Formula  Symmetry  Method  Result  lab value
tetragonal Hf2ZrGa2  P4/mbm  r²SCAN  resistivity times mean free path along worst axis 28.7 ×10⁻¹⁶ Ω m²  -
monoclinic LaY5S6  C2/m  r²SCAN  electrons per atom (filled shells, La 5d) 2.3; electrons per atom (filled shells, La 4f) 0.2; band centre from the Fermi level (filled shells, La 4f) -2.58 eV; electrons per atom (filled shells, Y 4d) 2.1; electrons per atom (filled shells, S 3p) 4.6; band centre from the Fermi level (filled shells, S 3p) -5.41 eV  -
monoclinic CrIr2  C2/m  MACE-MPA-0 (machine-learned potential)  lowest optical phonon at the zone centre (negative if imaginary) 94.70 cm⁻¹  -
monoclinic LiCrSi2O6  C2/c  r2SCAN+U+rVV10  largest atomic moment 2.39 μB; magnetisation 0.00 T; lead of parallel spins over the best other order -1 meV per magnetic atom  LiCrSi2O6 (monoclinic pyroxene, low-temperature, P21/c): ordered moment = 2.06 μB (powder, for Cr, neutron diffraction)